We ran self-consistent phonons (a learned potential corrected by r2SCAN, on DFT's structure as the potential relaxed it when warm) on palmierite-type Ba3V2O8 (temperature: 300) and found that its static ω_min in the supercell (SCPH, r2SCAN-corrected ML potential, T = 300 K) is 47 cm-1, its static frequency of the softest cell-doubling mode at 300 K (SCPH, r2SCAN-corrected potential) is 47 cm-1, its static frequency of the lowest Γ-point optical phonon at 300 K from SCPH with an r2SCAN-corrected potential is 56 cm-1, its static frequency of the softest zone-centre optic mode, when that mode is polar, from SCPH at 300 K using an r²SCAN-corrected interatomic potential is 56 cm-1, its degree of anharmonicity at 300 K with zero-point vibrations included (SCPH, ML potential corrected to r2SCAN) is 0.21 and its SCPH volume V at T = 300 K with an interatomic potential corrected to the r2SCAN level is 16.13 Å3/atom. When Ba3V2O8 (R-3m) is measured, the volume is 15.79 Å³/atom (diffraction).

We ran self-consistent phonons (a learned potential corrected by r2SCAN+rVV10, on DFT's structure as the potential relaxed it when warm) on trigonal Mg5 Pd5 Sb1 (space group P3m1) (temperature: 300) and found that its static ω_min in the supercell (SCPH, r2SCAN-corrected ML potential, T = 300 K) is 32 cm-1, its static frequency of the softest cell-doubling mode at 300 K (SCPH, r2SCAN-corrected potential) is 32 cm-1, its static frequency of the lowest Γ-point optical phonon at 300 K from SCPH with an r2SCAN-corrected potential is 55 cm-1, its degree of anharmonicity at 300 K with zero-point vibrations included (SCPH, ML potential corrected to r2SCAN) is 0.21, its SCPH volume V at T = 300 K with an interatomic potential corrected to the r2SCAN level is 17.17 Å3/atom and its SCPH lattice vibrational free energy at 300 K (r2SCAN-corrected machine-learned force field) is -20.0 meV per atom.

When orthorhombic Ba2 Sr1 Te7 Th1 (space group Imm2) (temperature: 300) is calculated with self-consistent phonons (a learned potential corrected by r2SCAN+rVV10, on DFT's structure as the potential relaxed it when warm), the static ω_min in the supercell (SCPH, r2SCAN-corrected ML potential, T = 300 K) is 21 cm-1, the static frequency of the softest cell-doubling mode at 300 K (SCPH, r2SCAN-corrected potential) is 25 cm-1, the static frequency of the lowest Γ-point optical phonon at 300 K from SCPH with an r2SCAN-corrected potential is 27 cm-1, the static frequency of the softest zone-centre optic mode, when that mode is polar, from SCPH at 300 K using an r²SCAN-corrected interatomic potential is 27 cm-1, the degree of anharmonicity at 300 K with zero-point vibrations included (SCPH, ML potential corrected to r2SCAN) is 0.26 and the SCPH volume V at T = 300 K with an interatomic potential corrected to the r2SCAN level is 37.87 Å3/atom.